r²SCAN+rVV10 run on Br6 In1 Na3 (P-31c) finished: E above hull = 11 meV atom⁻¹, E_coh per atom = 2.97 eV per atom, calculated density = 3.75 g/cm3
r²SCAN with HSE06 band edges run on Sr2YAg5S6 (C2/m), Y vacancy, in the growth that favours it most (remark: further charges may be stable) finished: formation energy at the VBM for charge state +1 = 2.01 eV, formation energy at the VBM for charge state 0 = 2.87 eV, formation energy at the VBM for charge state -1 = 2.94 eV, formation energy at the VBM for charge state -3 = 4.06 eV
r²SCAN+U run on Ba1 Br6 Pu1 Rb1 (P-31c) finished: spin splitting between the valence band edges = 1.13 eV, CBM offset between the two spin channels = 1.70 eV
DFT (PBEsol) run on lanthanum tantalate (P2/c) finished: atomic volume = 13.6 Å3/atom [experiment: LaTaO4 (Cmc21): volume 13.61 Å³/atom (diffraction)]
r²SCAN+SOC run on Cd2 O4 Ti1 (Fd-3m) finished: depth of the split-off band below the valence-band maximum = 0.014 eV, SOC-induced valence-band spin splitting = 0.00 meV, valence-band spin-splitting constant = 0.00 eV Å, spin splitting ΔCB = 0.00 meV, spin-splitting coefficient α for conduction electrons = 0.00 eV Å
DFT (r2SCAN) run on Ce3 Cr2 N6 (I4/mmm) finished: formation energy per atom = -1.34 eV per atom
HISS run on MgCd4Se5 (R3m), -2.4% biaxial strain in the (0001) plane finished: atomic volume = 27.2 Å3/atom
DFT (r2SCAN) run on Ca1 La4 Mg2 (R-3m) (remark: metallic, and in good metals electrons carry most of the heat) finished: K/μ = 1.95, longitudinal elastic wave velocity (vl) = 3.27 km s⁻¹, transverse wave speed cT = 1.80 km s⁻¹, mean sound velocity vm = 2.01 km s⁻¹, TD = 183 K, minimum lattice thermal conductivity = 0.36 W m-1 K-1
r²SCAN with HSE06's shift run on melt-quenched amorphous Ge28Se55Te17 (remark: a learned potential made the glass; this method failed a lab check: Tauc gap, between like materials) finished: theoretical Tauc-plot optical bandgap = 1.176 eV
r²SCAN+rVV10 run on Na(100)/VTc(100) interface, fit 2 finished: W_sep = 1.17 J/m², closest atomic contact across the interface = 3.05 angstrom, contact potential = -1.26 eV
r²SCAN+rVV10 run on melt-quenched amorphous Ge23Te41S36 (remark: a learned potential made the glass) finished: mass density (ρ) = 4.226 g/cm3, modulus of elasticity = 19.153 GPa, average coordination number = 2.490, mean bond distance = 2.449 angstrom, ΔEf = -0.111 eV per atom
r²SCAN+SOC run on Cu1 O8 Pd3 (C2/m) finished: magnetic anisotropy constant K = 0.059 MJ/m³, magnetic anisotropy ΔE = 0.049 meV per magnetic atom
DFT (r2SCAN) run on Mg1 Sr4 (I4/m) finished: magnitude of e²qQ/h at the Mg site = 0.651 MHz, max. NQR freq. (Mg) = 0.195 MHz
r²SCAN+rVV10 run on Cd2ZnTe3 (Cc) finished: average Bader charge of Cd = 0.60 e, average Bader charge of Zn = 0.61 e, average Bader charge of Te = -0.60 e
r²SCAN+rVV10 and r²SCAN run on Au1 Ba1 Ca1 Sb1 (F-43m) finished: ⟨ħω_LO⟩ = 18 meV
DFT (r2SCAN) run on Am1 O1 P1 Zn1 (R-3m) finished: 3p-projected electron count per P site in the occupied bands = 4.4, centre of gravity of the occupied P 3p states with respect to the Fermi energy = -2.96 eV, 2p-projected electron count per O site in the occupied bands = 4.7, centre of gravity of the occupied O 2p states with respect to the Fermi energy = -4.19 eV
optPBE-vdW run on Cu1 K2 P1 (Cmcm), Ni substituting for Cu, 1 in 8 finished: net magnetic moment of the simulation cell (spin only) = 1 Bohr magnetons, maximum atom-resolved spin moment = 0.605 Bohr magnetons
r²SCAN+rVV10 run on Ag1 P2 Se6 Sn1 (C2) finished: 4d-projected electron count per Ag site in the occupied bands = 9.9, centre of gravity of the occupied Ag 4d states with respect to the Fermi energy = -3.67 eV, 5s-projected electron count per Sn site in the occupied bands = 1.7, centre of gravity of the occupied Sn 5s states with respect to the Fermi energy = -6.50 eV, 5p-projected electron count per Sn site in the occupied bands = 1.9, 3p-projected electron count per P site in the occupied bands = 3.0
DFT (r2SCAN) run on Ca2CoAgN (P4/mmm) finished: elastic stiffness constant C11 = 131 GPa, elastic stiffness constant C12 = 24.8 GPa, elastic stiffness constant C13 = 35.1 GPa, elastic stiffness constant C33 = 259 GPa, elastic stiffness constant C44 = 33.5 GPa, elastic stiffness constant C66 = 24.7 GPa
DFT (r2SCAN) run on Cs1 F6 K1 Te1 (P312), +2.4% shear strain between [0001] and [11-20] finished: threshold energy for strong absorption (10 per micrometer) = 4.652 eV, reflectivity at 589 nm = 4.683 %, 589 nm refractive index = 1.552, optical constant k at λ = 589 nm = 0.000, 193 nm refractive index = 1.345, optical constant k at λ = 193 nm = 0.001
r²SCAN+rVV10 run on Ba2CuAs2 (C2/m) finished: elastic stiffness constant C44 = 32.3 GPa, elastic stiffness constant C55 = 36.8 GPa, elastic stiffness constant C66 = 23.7 GPa, elastic stiffness constant C15 = -4.0 GPa, elastic stiffness constant C25 = 3.1 GPa, elastic stiffness constant C35 = 0.7 GPa
DFT (r2SCAN) run on Ag5 Al1 Y6 (Cmmm) finished: Drude plasma frequency = 3.11 eV, root mean square (RMS) electron velocity on the Fermi surface = 3.80 ×10⁵ m/s, λ × ρ0 = 20.7 ×10⁻¹⁶ Ω m², smallest intraband plasma frequency = 2.98 eV, Drude plasma energy (maximum over directions) = 3.21 eV, figure of merit ρλ along the optimal transport axis = 19.4 ×10⁻¹⁶ Ω m²
DFT (r2SCAN) run on Ca1 Ir2 Zn4 (I4/mmm) finished: color coordinate L* = 75, CIELAB a* = 3, b* coordinate in CIELAB colour space = 12, CIELAB chroma C* = 13
DFT (r2SCAN) run on B2 C2 Ho1 (P4/mbm) finished: mean imaginary part of the interband dielectric function from 800 to 2500 nm = 8.0
DFT (r2SCAN) run on Au3 Ca7 (P63mc) finished: density of states at the Fermi energy including spin-orbit interaction = 0.67 per eV per atom
DFT (r2SCAN) run on (131) Os3 Sc2 Ta1 surface (Cmmm) finished: WF = 4.43 eV
r²SCAN+rVV10 run on Cd(C2H6OS)2(SCN)2 (P-1) finished: band gap pressure coefficient = -3.9 meV/GPa, theoretical volume deformation potential of the band gap aV = 0.06 eV, theoretical aV (lowest direct gap) = 0.07 eV, bulk modulus of elasticity = 14.2 GPa
HSE06+D3 run on Ag1 Ca1 I1 Te1 (R-3m) finished: softest optical mode frequency at q = 0 (negative if unstable) = 21.12 1/cm
DFT (r2SCAN) run on Ca2 Cu1 Ga3 Pt4 (P-4m2) finished: magnitude of e²qQ/h at the Cu site = 1.89 MHz, max. NQR freq. (Cu) = 0.945 MHz
DFT (r2SCAN) run on Bi2 Ir1 Mg6 (P-62m) finished: principal EFG component Vzz at the Bi site = 6.87 ×10²¹ V/m², bismuth electric field gradient (EFG) asymmetry parameter = 0.00, magnitude of e²qQ/h at the Bi site = 70.1 MHz, max. NQR freq. (Bi) = 11.7 MHz
DFT (r2SCAN) run on Fe6 Ge6 Mg1 (P6/mmm) finished: square root of the per-axis mean-square displacement (MSD) of Mg at 298 K = 0.111 angstrom, square root of the per-axis mean-square displacement (MSD) of Fe at 298 K = 0.068 angstrom, square root of the per-axis mean-square displacement (MSD) of Ge at 298 K = 0.076 angstrom
r²SCAN+rVV10 run on Pt(100)/Ba3In2O6(001) interface (remark: this method failed a lab check: work of separation) finished: W_sep = 1.41 J/m²